Computed values

We ran r²SCAN on Lu₂Ge₂O₇ [P4₁2₁2] and found that its 50 K vibrational entropy is 15 J/(mol K), its 100 K vibrational entropy is 58 J/(mol K), its 200 K vibrational entropy is 147 J/(mol K), its 298 K vibrational entropy is 222 J/(mol K), its 600 K vibrational entropy is 383 J/(mol K) and its 1000 K vibrational entropy is 516 J/(mol K).
We ran r²SCAN on monoclinic NdPO₄ and found that its 50 K vibrational entropy is 6.6 J/(mol K), its 100 K vibrational entropy is 27.0 J/(mol K), its 200 K vibrational entropy is 69.0 J/(mol K), its 298 K vibrational entropy is 105.0 J/(mol K), its 600 K vibrational entropy is 186.6 J/(mol K) and its 1000 K vibrational entropy is 256.2 J/(mol K).
We ran r²SCAN on YMg2Cr3S8 [R-3m] and found that its 50 K vibrational entropy is 21 J/(mol K), its 100 K vibrational entropy is 85 J/(mol K), its 200 K vibrational entropy is 234 J/(mol K), its 298 K vibrational entropy is 350 J/(mol K), its 600 K vibrational entropy is 580 J/(mol K) and its 1000 K vibrational entropy is 753 J/(mol K).
We ran r²SCAN on Ca2Nb2O7 [P21] and found that its 50 K vibrational entropy is 10 J/(mol K), its 100 K vibrational entropy is 47 J/(mol K), its 200 K vibrational entropy is 138 J/(mol K), its 298 K vibrational entropy is 213 J/(mol K), its 600 K vibrational entropy is 380 J/(mol K) and its 1000 K vibrational entropy is 513 J/(mol K). In experiments on it, the standard entropy is 212.4 J/(mol K) (298.15 K, relaxation calorimetry).
We ran r²SCAN+U on ZnCoF6 [R-3] and found that its 50 K vibrational entropy is 11.2 J/(mol K), its 100 K vibrational entropy is 43.2 J/(mol K), its 200 K vibrational entropy is 113.6 J/(mol K), its 298 K vibrational entropy is 172.0 J/(mol K), its 600 K vibrational entropy is 296.0 J/(mol K) and its 1000 K vibrational entropy is 393.6 J/(mol K).
When Sr7H12Cl2 [P-6] is calculated with r²SCAN, the 50 K vibrational entropy is 42 J/(mol K), the 100 K vibrational entropy is 134 J/(mol K), the 200 K vibrational entropy is 277 J/(mol K), the 298 K vibrational entropy is 388 J/(mol K), the 600 K vibrational entropy is 653 J/(mol K) and the 1000 K vibrational entropy is 892 J/(mol K).
We ran r²SCAN+U on Cs2NaVF6 [C2/m] and found that its 50 K vibrational entropy is 41 J/(mol K), its 100 K vibrational entropy is 112 J/(mol K), its 200 K vibrational entropy is 228 J/(mol K), its 298 K vibrational entropy is 313 J/(mol K), its 600 K vibrational entropy is 476 J/(mol K) and its 1000 K vibrational entropy is 601 J/(mol K).
When CaNbSbO6 [P-31c] is calculated with r²SCAN, the 50 K vibrational entropy is 12.6 J/(mol K), the 100 K vibrational entropy is 42.3 J/(mol K), the 200 K vibrational entropy is 109.8 J/(mol K), the 298 K vibrational entropy is 170.1 J/(mol K), the 600 K vibrational entropy is 302.4 J/(mol K) and the 1000 K vibrational entropy is 411.3 J/(mol K).
We ran r²SCAN on CuAuF₄ [P1̄] and found that its 50 K vibrational entropy is 24.0 J/(mol K), its 100 K vibrational entropy is 61.8 J/(mol K), its 200 K vibrational entropy is 127.8 J/(mol K), its 298 K vibrational entropy is 177.0 J/(mol K), its 600 K vibrational entropy is 274.2 J/(mol K) and its 1000 K vibrational entropy is 348.6 J/(mol K).
We ran r²SCAN on BaTiN2 [P4/nmm] and found that its 50 K vibrational entropy is 8.8 J/(mol K), its 100 K vibrational entropy is 27.2 J/(mol K), its 200 K vibrational entropy is 62.4 J/(mol K), its 298 K vibrational entropy is 90.8 J/(mol K), its 600 K vibrational entropy is 152.0 J/(mol K) and its 1000 K vibrational entropy is 200.8 J/(mol K).
We ran r²SCAN+rVV10 on Cd₂P₂Se₆ [R3̄] and found that its 50 K vibrational entropy is 62 J/(mol K), its 100 K vibrational entropy is 152 J/(mol K), its 200 K vibrational entropy is 283 J/(mol K), its 298 K vibrational entropy is 372 J/(mol K), its 600 K vibrational entropy is 538 J/(mol K) and its 1000 K vibrational entropy is 664 J/(mol K).
When NdCrOSe₂ [C2/m] is calculated with r²SCAN, the 50 K vibrational entropy is 12.0 J/(mol K), the 100 K vibrational entropy is 45.0 J/(mol K), the 200 K vibrational entropy is 104.0 J/(mol K), the 298 K vibrational entropy is 146.5 J/(mol K), the 600 K vibrational entropy is 228.5 J/(mol K) and the 1000 K vibrational entropy is 291.5 J/(mol K).